Simulation summary

Y3LuNi4Sb4 [P-43m, cubic] by PET-OMAD-S (machine-learned potential) → average linear thermal expansion coefficient at 300 K 11.41 ppm/°C, Grüneisen parameter at 300 K 1.715, Cp at 300 K 291.0 J/(mol K), standard entropy at 298.15 K 421.1 J/(mol K)
zinc-blende CdTe [F-43m] by DFT (PBEsol) → average linear thermal expansion coefficient at 300 K 5.444 ppm/°C, Grüneisen parameter at 300 K 0.576, Cp at 300 K 48.84 J/(mol K), standard entropy at 298.15 K 94.88 J/(mol K); vs experimental value: linear thermal expansion coefficient = 4.9 10⁻⁶/K (300 K), Grüneisen parameter = -0.85 (zincblende, low-temperature limit, from thermal expansion), heat capacity = 50.4 J/(mol K) (300 K), standard entropy = 100 J/(mol K) (single crystal, 298 K)
ZnTe [F-43m, cubic], under 0.5 GPa by DFT (PBEsol) → average linear thermal expansion coefficient at 300 K 7.370 ppm/°C, Grüneisen parameter at 300 K 0.812, Cp at 300 K 48.28 J/(mol K), standard entropy at 298.15 K 81.58 J/(mol K); vs experimental value: ZnTe (F-43m) at ambient pressure: linear thermal expansion coefficient = 8.3 10⁻⁶/K, standard entropy = 79.496 J/(mol K); ZnTe (cubic, F-43m) at ambient pressure: heat capacity = 51 J/(mol K) (300 K); ZnTe (zincblende, F-43m) at ambient pressure: Grüneisen parameter = 0.07 (low-temperature limit, from thermal expansion)
zinc-blende GaAs by PET-OMAD-S (machine-learned potential) → average linear thermal expansion coefficient at 300 K 6.388 ppm/°C, Grüneisen parameter at 300 K 0.713, Cp at 300 K 46.88 J/(mol K), standard entropy at 298.15 K 67.60 J/(mol K); vs experimental value: linear thermal expansion coefficient = 5.7 10⁻⁶/K (rounded guide value), Grüneisen parameter = 0.75 (high-temperature value, thermal expansion), heat capacity = 50.6 J/(mol K) (zincblende, 300 K), standard entropy = 64.2 J/(mol K) (298.15 K, evaluated compilation)
Sc4Ag3Rh [Im-3m, cubic] by PET-OMAD-S (machine-learned potential) → average linear thermal expansion coefficient at 300 K 15.55 ppm/°C, Grüneisen parameter at 300 K 2.144, Cp at 300 K 196.96 J/(mol K), standard entropy at 298.15 K 313.04 J/(mol K)
rock-salt KBr [Fm-3m, cubic] by DFT (PBE) → average linear thermal expansion coefficient at 300 K 43.51 ppm/°C, Grüneisen parameter at 300 K 1.637, Cp at 300 K 52.32 J/(mol K), standard entropy at 298.15 K 99.36 J/(mol K); vs experimental value: linear thermal expansion coefficient = 43 10⁻⁶/K (cubic, single crystal), Grüneisen parameter = 1.46 (NaCl structure, thermodynamic), heat capacity = 52.3 J/(mol K) (298 K), standard entropy = 96.41 J/(mol K) (B1, 298 K)
chalcopyrite CdSnAs2 [I-42d, tetragonal] by DFT (PBEsol) (remark: doubtful: differences from other cells or methods may come from unequal k-meshes, smearings or other settings) → average linear thermal expansion coefficient at 300 K 4.552 ppm/°C, Grüneisen parameter at 300 K 0.529, Cp at 300 K 95.52 J/(mol K), standard entropy at 298.15 K 161.00 J/(mol K); vs experimental value: linear thermal expansion coefficient = 4.7 10⁻⁶/K (300 K), heat capacity = 97.6 J/(mol K), standard entropy = 173.3 J/(mol K)
CuRh [P4/mmm, tetragonal] by PET-OMAD-S (machine-learned potential) → average linear thermal expansion coefficient at 300 K 15.22 ppm/°C, Grüneisen parameter at 300 K 3.168, Cp at 300 K 49.14 J/(mol K), standard entropy at 298.15 K 65.42 J/(mol K)
fcc Ag by DFT (PBEsol) → average linear thermal expansion coefficient at 300 K 16.66 ppm/°C, Grüneisen parameter at 300 K 2.442, Cp at 300 K 25.31 J/(mol K), standard entropy at 298.15 K 41.21 J/(mol K); vs experimental value: linear thermal expansion coefficient = 18.9 10⁻⁶/K (fcc), Grüneisen parameter = 2.4 (close-packed), heat capacity = 6 cal/(mol K) (293 K, Cp), standard entropy = 42.55 J/(mol K) (native silver, 298 K)
α-Cr by DFT (PBEsol) → average linear thermal expansion coefficient at 300 K 6.313 ppm/°C, Grüneisen parameter at 300 K 1.614, Cp at 300 K 22.54 J/(mol K), standard entropy at 298.15 K 22.11 J/(mol K); vs experimental value: linear thermal expansion coefficient = 6 10⁻⁶/K (at STP), Grüneisen parameter = 1.19, heat capacity = 23.35 J/(mol K) (bcc), standard entropy = 23.8 J/(mol K) (bcc, 298 K)
ordered Si0.75Ge0.25O2 [Immm, orthorhombic] by DFT (PBEsol) → average linear thermal expansion coefficient at 300 K 4.635 ppm/°C, Grüneisen parameter at 300 K 1.246, Cp at 300 K 45.09 J/(mol K), standard entropy at 298.15 K 29.139 J/(mol K)
sphalerite-type CdSe by PET-OMAD-S (machine-learned potential) → average linear thermal expansion coefficient at 300 K 2.975 ppm/°C, Grüneisen parameter at 300 K 0.323, Cp at 300 K 48.20 J/(mol K), standard entropy at 298.15 K 86.66 J/(mol K); vs experimental value: CdSe (P63mc): linear thermal expansion coefficient = 3.8 10⁻⁶/K (300 K), heat capacity = 48.8 J/(mol K) (300 K); CdSe (α, P63mc): standard entropy = 86.3 J/(mol K) (298.15 K, emf)